Q: What does r2SCAN+rVV10 give for SnO (tin oxide) (Pca21)?
A: The E_f is -1.4 eV per atom.
In the lab, SnO (tetragonal, P4/nmm) shows a formation enthalpy of -286 kJ/mol.

Q: What does PBE give for ZrO2 (zirconium oxide) (Cmcm)?
A: The E_f is -3.3 eV per atom.
In the lab, ZrO2 (monoclinic, P21/c) shows a formation enthalpy of -1100.6 kJ/mol (298 K).

Q: What does r2SCAN give for Eu2SiS4 (P21/m)?
A: The E_f is -1.7 eV per atom.

Q: What does PBE give for the Sc-Rh-Sn compound Sc2Rh3Sn3 (P63/mcm)?
A: The E_f is -0.6 eV per atom.

Task: estimate the r2SCAN+rVV10 result for RbRu2P2 (I4/mmm).
Answer: E_f -0.7 eV per atom

Q: What does PBE give for LuTa4B5 (lutetium tantalum boride) (Cmcm)?
A: The E_f is -0.7 eV per atom.

Task: estimate the r2SCAN result for Re2Ir2B5 (rhenium iridium boride) (P63/mmc).
Answer: E_f -0.3 eV per atom

Task: estimate the r2SCAN result for Fe2Al (P-3m1).
Answer: E_f -0.2 eV per atom

Task: estimate the r2SCAN+rVV10 result for YBiO2Br2 (P4mm).
Answer: E_f -2.3 eV per atom

Q: What does PBE give for FeNi3Si2 (iron nickel silicide) (Amm2) (remark: doubtful: it includes the strain energy of another functional's geometry)?
A: The E_f is -0.3 eV per atom.

Task: estimate the PET-OMat-S (machine-learned potential) result for AgCuSb2 (P-3m1).
Answer: E_f 0.1 eV per atom

Q: What does r2SCAN+rVV10 give for La2SiTe (R-3m)?
A: The E_f is -1.4 eV per atom.

Q: What does r2SCAN+rVV10 give for Cs3PdSb (cesium palladium antimonide) (I-43m)?
A: The E_f is -0.3 eV per atom.

Q: What does r2SCAN give for Ni2CdB2 (nickel cadmium boride) (Cmmm)?
A: The E_f is -0.1 eV per atom.

Task: estimate the SevenNet-0 (machine-learned potential) result for Ti2ZrRuO8 (titanium zirconium ruthenium oxide) (Immm).
Answer: E_f -2.6 eV per atom

Q: What does PBEsol give for NaIn(OH)4 (P1)?
A: The E_f is -1.3 eV per atom.

Q: What does PBE give for Ti3CrZn2C (titanium chromium zinc carbide) (Fd-3m)?
A: The E_f is -0.3 eV per atom.

Task: estimate the PBE result for MgTi2VO6 (magnesium titanium vanadium oxide) (R3).
Answer: E_f -2.8 eV per atom

Q: What does r2SCAN+rVV10 give for Cs2TiNiH6 (cesium titanium nickel hydride) (P4/mmm)?
A: The E_f is -0.1 eV per atom.

Task: estimate the r2SCAN result for K3V3O6(AsO4)2 (P31m).
Answer: E_f -2.2 eV per atom

Task: estimate the HSEsol result for RbNaZnS2 (rubidium sodium zinc sulfide) (C2/c).
Answer: E_f -1.1 eV per atom

Task: estimate the PBEsol result for rhombohedral LaOF (R-3m).
Answer: E_f -3.9 eV per atom
Experimentally, LaOF (R-3m) has a formation enthalpy of -1211 kJ/mol (powder, 298 K, oxide melt drop solution calorimetry).

Q: What does r2SCAN give for MnAs2 (Pnnm)?
A: The E_f is -0.3 eV per atom.

Q: What does r2SCAN give for Nd2W2O7(TeO3)2 (P-1)?
A: The E_f is -2.4 eV per atom.

Task: estimate the LDA result for RbLiSe (rubidium lithium selenide) (P4/nmm).
Answer: E_f -1.3 eV per atom

Q: What does PBEsol give for GaAl3N2As2 (P-4m2)?
A: The E_f is -0.5 eV per atom.

Task: estimate the r2SCAN+rVV10 result for RbLuTe2 (rubidium lutetium telluride) (R-3m).
Answer: E_f -1.6 eV per atom

Q: What does r2SCAN give for LaH2S2Cl (P21/m)?
A: The E_f is -1.4 eV per atom.

Q: What does r2SCAN give for EuW2Si2C (P4/mmm)?
A: The E_f is -0.3 eV per atom.

Q: What does r2SCAN+rVV10 give for LuBiO2Cl2 (P4mm)?
A: The E_f is -2.4 eV per atom.

Q: What does r2SCAN+U give for CoSbF6 (P2)?
A: The E_f is -2.3 eV per atom.

Task: estimate the HSE06 result for K3BP2 (C2/c).
Answer: E_f -0.4 eV per atom